Compound & Symmetry & Case & Functional & Result & experiment \\
\hline
Ga12TeS11 & P1 & - & HSE06+D3 & computed band-gap energy (incl. SOC) 1.91 eV; mass per unit volume 4.22 g cm⁻³; decomposition energy (negative if stable) 13 meV atom⁻¹ & - \\
InSnSb & P63mc & - & HSE06 & computed band-gap energy (incl. SOC) 0.00 eV & - \\
GaPtMgCa & Cmc21, #36 & - & r2SCAN & computed band-gap energy (incl. SOC) 0.00 eV & - \\
Mg0.877Zn0.123O & Fm-3m & random alloy & HSE06 & computed band-gap energy (incl. SOC) 5.57 eV & - \\
AlIrCrTi & F-43m, #216 & - & r2SCAN & computed band-gap energy (incl. SOC) 0.00 eV & - \\
Mn3Te8 & R-3, #148 & - & r2SCAN+rVV10 & computed band-gap energy (incl. SOC) 0.00 eV & - \\
Na2In & C2221 & - & HSE06 & computed band-gap energy (incl. SOC) 0.00 eV & - \\
ZnGe0.375Si0.625P2 & I-42d & random alloy & HSE06 & computed band-gap energy (incl. SOC) 1.97 eV; computed minimum direct band gap 1.99 eV; computed band gap bowing parameter 0.09 eV & - \\
PdSnTe4 & P2/m & - & HSE06 & computed band-gap energy (incl. SOC) 0.00 eV & - \\
Zn2Pt3Y & P6/mmm, #191 & - & r2SCAN & computed band-gap energy (incl. SOC) 0.00 eV & - \\
Sn2Ag2Ca2Sr & R-3m, #166 & - & HSE06 & computed band-gap energy (incl. SOC) 0.00 eV & - \\
Zr4SiTe5 & C2/m, #12 & - & HSE06 & computed band-gap energy (incl. SOC) 0.00 eV & - \\
ordered SiSe0.0625S1.9375 & C2, #5 & - & B3LYP & computed band-gap energy (incl. SOC) 4.62 eV; mass per unit volume 2.18 g cm⁻³; decomposition energy (negative if stable) 72 meV atom⁻¹ & - \\
ordered SnSe0.75S0.25 & P2/c, #13 & - & HSE06 & computed band-gap energy (incl. SOC) 0.10 eV & SnSe0.75S0.25 (alloy, Pnma): band gap 0.94 eV (300 K) \\
Y6As2Te3Se & C2/m, #12 & - & HSE06 & computed band-gap energy (incl. SOC) 0.00 eV & - \\
CoAgTe2 & R-3m, #166 & - & HSE06 & computed band-gap energy (incl. SOC) 0.00 eV & - \\
Ir2YSi4 & Pnma, #62 & - & r2SCAN & computed band-gap energy (incl. SOC) 0.00 eV & - \\
Rb3In2Bi3 & Cmcm & - & r2SCAN+rVV10 & computed band-gap energy (incl. SOC) 0.00 eV & - \\
ordered La4Sn0.5Ge2.5 & I-4, #82 & - & HSE06 & computed band-gap energy (incl. SOC) 0.00 eV & - \\
Al6MgSiAs8 & Pmn21, #31 & - & HSE06 & computed band-gap energy (incl. SOC) 1.87 eV & - \\
In7Sc24AsS48 & R3, #146 & - & r2SCANh & computed band-gap energy (incl. SOC) 2.25 eV; mass per unit volume 3.40 g cm⁻³; decomposition energy (negative if stable) 52 meV atom⁻¹ & - \\
CuPdIrTi & F-43m, #216 & - & r2SCAN & computed band-gap energy (incl. SOC) 0.00 eV & - \\
Hf3Se4 & P63/m & - & r2SCAN & computed band-gap energy (incl. SOC) 0.00 eV & - \\
IrFeZr4 & I422, #97 & - & r2SCAN & computed band-gap energy (incl. SOC) 0.00 eV & - \\